{"formula": "monoclinic Na₂Tl₁₀O₅Cl₂", "sg": "P2/m", "xc": "HSE06", "calculated min. direct gap [eV]": 1.42}
{"formula": "tetragonal K₃BeH₅", "sg": "I4/mcm", "xc": "r2SCAN+rVV10", "volume per atom [Å^3/atom]": 15.5}
{"formula": "monoclinic Si₅As₃H", "sg": "C2/m", "xc": "r2SCAN+rVV10", "calculated energy gap [eV]": 1.20}
{"formula": "half-Heusler TiNiGe", "sg": "F-43m", "xc": "PBEsol", "heat of formation [eV atom⁻¹]": -0.74}
{"formula": "rhombohedral BaCaTe₂", "sg": "R-3m", "xc": "r2SCAN+rVV10", "effective mass of electrons [m0]": 0.38}
{"formula": "tetragonal Pt₂Sb", "sg": "I4/mcm", "xc": "r²SCAN", "calculated energy gap [eV]": 0.00}
{"formula": "orthorhombic Zn₃FeSe₃S", "sg": "Pmm2", "xc": "HSE06", "volume per atom [Å^3/atom]": 22.5}
{"formula": "cubic CsK₃H₄", "sg": "Pm-3m", "xc": "PBEsol", "hole effective mass (harmonic mean over directions) [m0]": 0.777, "modulus of rigidity (Hill average) [GPa]": 9.46, "Young's modulus (Voigt–Reuss–Hill average) [GPa]": 22.89, "highest Γ-point phonon frequency of the simulation cell [1/cm]": 708.2, "energy relative to the composition-weighted average of KH and CsH in their Fm-3m forms [meV/atom]": 33.42, "polycrystalline Poisson's ratio ν (Hill average)": 0.210}
{"formula": "Ga-doped GeSi (10% Si, [Ga] = 10^19.8 cm⁻³) grown at 900 °C", "xc": "r2SCAN", "log10 of the hole concentration in cm⁻³": 19.80, "thermal ionisation energy of the acceptor [eV]": 0.0116, "base-10 logarithm of the equilibrium solubility in cm⁻³": 20.92}
{"formula": "trigonal AcTh₃N₅", "sg": "P3m1", "xc": "HSE06", "calculated energy gap [eV]": 1.28}
{"formula": "tetragonal Na₅Sb₄", "sg": "I4/mmm", "xc": "r2SCAN+rVV10, for the best-conducting or the mean polarisation", "lowest plasmon energy ħω_p (highest-conductivity or averaged polarization) [eV]": 12.36}
{"formula": "Ac3Pt4Ge4", "sg": "C2/m", "xc": "PBEsol", "crystallographic density D_x [g/cm³]": 11.96, "total DOS at the Fermi energy [per eV per atom]": 0.68}
{"formula": "Cs3LaF6", "sg": "P21/c", "xc": "PBE", "crystallographic density D_x [g/cm³]": 4.07, "energy above the convex hull of competing phases [meV/atom]": -30, "cohesion energy [eV atom⁻¹]": 4.62}
{"formula": "rhombohedral LuSF", "sg": "R-3m", "xc": "DD-r2SCANH with spin-orbit coupling", "smallest vertical gap relative to the band gap E_g, both from DD-r2SCANH [eV]": 1.02}
{"formula": "KGdS2", "sg": "R-3m", "expt.": "volume 26.29 Å³/atom (293 K, diffraction)", "xc": "PBE", "volume per atom [Å^3/atom]": 26.8}
{"formula": "antiperovskite Fe₃SnC", "sg": "Pm-3m", "xc": "r²SCAN", "crystallographic density D_x [g/cm³]": 8.17, "energy above the convex hull of competing phases [meV/atom]": 171, "cohesion energy [eV atom⁻¹]": 4.80, "total DOS at the Fermi energy [per eV per atom]": 0.42}
{"formula": "SnTe", "sg": "R-3m", "xc": "vdW-DF-cx", "net magnetic moment μ [μ_B/atom]": 0.00}
{"formula": "wurtzite ZnSe", "expt.": "ZnSe (F-43m): thermal conductivity 0.19 W/(cm K) (300 K, lattice part), thermal conductivity 18 W/(m K) (polycrystal, CVD); ZnSe (sphalerite, F-43m): thermal conductivity 19 W/(m K)", "xc": "PBEsol", "lowest optical-branch frequency at the BZ center (negative for an imaginary mode) [1/cm]": 53.29, "directionally averaged lattice thermal conductivity κ_L at 300 K [W/(m·K)]": 16.23, "κ_lat ⊥ c at 300 K [W/(m·K)]": 15.91, "κ_L,c(300 K) [W/(m·K)]": 16.86, "Tr(κ_L)/3 at 300 K with zero isotopic mass variance [W/(m·K)]": 16.95}
{"formula": "CaAl2Si2O8", "sg": "P-3c1", "expt.": "CaAl2Si2O8 (anorthite, triclinic, P-1): density 2.758 g/cm³", "xc": "r²SCAN", "crystallographic density D_x [g/cm³]": 2.77, "energy above the convex hull of competing phases [meV/atom]": 0, "cohesion energy [eV atom⁻¹]": 6.43}
{"formula": "alpha-CsSO₂F", "xc": "r²SCAN", "volume per atom [Å^3/atom]": 21.1}
{"formula": "SrSc2S4", "sg": "Cmcm", "xc": "a calculation of effective masses (r2SCAN on HSE06's structure, without spin-orbit coupling)", "smallest principal effective mass of holes [m0]": 0.67, "hole effective mass in the heaviest direction [m0]": 1.47, "vertical energy spacing from the valence band edge to the next band below [eV]": 0.03, "minimum CB to CB+1 separation ΔE_min around the CBM [eV]": 0.13, "minimum energy spacing between the highest and second-highest valence bands near the band edge [eV]": 0.00, "r2SCAN mean effective mass m* of the heavier carrier type [m0]": 1.04}
{"formula": "rhombohedral SiSn", "sg": "R-3m", "xc": "PBEsol", "c13 [GPa]": 41.28, "c33 [GPa]": 114.7, "c44 [GPa]": 22.76, "polycrystalline Poisson's ratio ν (Hill average)": 0.333, "Vickers hardness H_V from an empirical formula [GPa]": 3.049, "polycrystalline P-wave velocity [km/s]": 4.196}
{"formula": "orthorhombic NaCaAs", "sg": "Pnma", "xc": "r2SCAN+rVV10", "calculated min. direct gap [eV]": 1.75}
{"formula": "trigonal Al₂PAs", "sg": "P3m1", "case": "+1.2% isotropic strain within the (11-20) plane", "xc": "PBE", "volume per atom [Å^3/atom]": 22.6}
{"formula": "D019 MoCo₃", "sg": "P6₃/mmc", "xc": "r²SCAN", "crystallographic density D_x [g/cm³]": 9.82, "energy above the convex hull of competing phases [meV/atom]": 102, "cohesion energy [eV atom⁻¹]": 4.85, "total DOS at the Fermi energy [per eV per atom]": 0.69}
{"formula": "tetragonal Ca₂ZrPbO₆", "sg": "P4/mmm", "xc": "PBE", "lowest optical-branch frequency at the BZ center (negative for an imaginary mode) [1/cm]": -239.3}
{"formula": "cubic LiGa", "sg": "Fd-3m", "xc": "vdW-DF2", "remark": "without LO-TO splitting", "top zone-centre optical mode [1/cm]": 292}
{"formula": "orthorhombic CsHgSbSe₃", "sg": "Cmc2₁", "xc": "r2SCAN+rVV10", "crystallographic density D_x [g/cm³]": 6.04, "cohesion energy [eV atom⁻¹]": 2.70}
{"formula": "Rb3MnO4", "sg": "Cmc21", "xc": "PBE", "volume per atom [Å^3/atom]": 21.0}
{"formula": "Mn2MoF7", "sg": "P1", "xc": "the learned potential PET-OMATPES, at its own relaxed structure and not DFT's", "mean atomic volume of the MLFF-optimized structure [Å^3/atom]": 15.14, "MLIP formation energy (MLIP-relaxed structures) [eV atom⁻¹]": -2.714, "formation energy with respect to competing phases, with relaxations and energies from the same ML interatomic potential [meV/atom]": 78}
{"formula": "orthorhombic YPtAl", "sg": "Pnma", "xc": "r²SCAN", "energy width of the hyperbolic regime [eV]": 0.00, "C* (CIE L*C*h)": 4, "CIELAB L*": 76, "a* (redness/greenness)": 4, "b* component in CIE L*a*b* color space": 1, "minimum principal-axis plasma energy ħω_p,min [eV]": 2.86}
{"formula": "Li₄Al₃Ge₃O₁₂Cl sodalite", "xc": "r²SCAN", "net magnetic moment μ [μ_B/atom]": 0.00}